Simulation summary

r2SCAN+rVV10 gives the (100) surface of NH4AgMoS4 in I-4 (ending in S over S and H) a tensile surface stress τ averaged over in-plane directions of 0.3 N/m. r2SCAN+rVV10 predicts that SrAgCl₄ in Pmmn, no. 59 has a number of 4d electrons per silver atom in filled states of 9.5, a mean energy of the filled silver 4d states measured from the Fermi level of -3.31 eV, a number of 3p electrons per chlorine atom in filled states of 5.6 and a mean energy of the filled chlorine 3p states measured from the Fermi level of -2.04 eV. GGA-PBEsol gives ScInO3 in P63cm (temperature: 300) a κ_L in the highest-conductivity direction (BTE, PBEsol, 300 K) of 3.08 W/mK, an average lattice thermal conductivity of the isotopically pure crystal at 300 K (BTE, PBEsol) of 2.28 W/mK, a 4ph share of the total scattering rate of heat-carrying phonons in a PBEsol phonon BTE calculation at 300 K of 14.4 %, a phonon mean free path at 50% cumulative lattice thermal conductivity at 300 K (BTE, PBEsol) of 17.0 nm, a phonon thermal conductivity in the a direction at 300 K from the BTE with PBEsol force constants of 1.85 W/mK and a BTE-calculated LTC parallel to the b axis at 300 K using the PBEsol functional of 1.85 W/mK. When Ga0.25Al0.75N (alloy, wurtzite, P63mc) is measured, the band gap is 5.25 eV (film, 300 K, deep-UV photoluminescence). evGW0@PBEsol predicts that ordered Ga₀.₂₅Al₀.₇₅N in Amm2, no. 38 (+2% uniaxial strain along [100]) has a calculated minimum direct band gap of 4.591 eV. r²SCAN predicts that LaNiRhSnP in P4/nmm, no. 129 has a number of 5d electrons per lanthanum atom in filled states of 2.3, a mean energy of the filled lanthanum 5d states measured from the Fermi level of -2.87 eV, a number of 4f electrons per lanthanum atom in filled states of 0.2, a mean energy of the filled lanthanum 4f states measured from the Fermi level of -2.10 eV, a number of 3d electrons per nickel atom in filled states of 8.9 and a mean energy of the filled nickel 3d states measured from the Fermi level of -2.04 eV. GGA-PBEsol predicts that Ba₂PdAuP₂ in P6̄m2, no. 187 has a lowest optical-branch frequency at the BZ center (negative for an imaginary mode) of 60.96 cm-1. r²SCAN predicts that α-copper molybdate has an E_above_hull of 10 meV per atom, an atomization energy per atom of 5.12 eV per atom and a calculated density of 4.29 g/cm³. r²SCAN gives Zn₁₂In in I4/mmm, no. 139 a number of 3d electrons per zinc atom in filled states of 10, a mean energy of the filled zinc 3d states measured from the Fermi level of -7.93 eV, a number of 5s electrons per indium atom in filled states of 1.8, a mean energy of the filled indium 5s states measured from the Fermi level of -5.10 eV, a number of 5p electrons per indium atom in filled states of 3.0 and a mean energy of the filled indium 5p states measured from the Fermi level of -3.77 eV.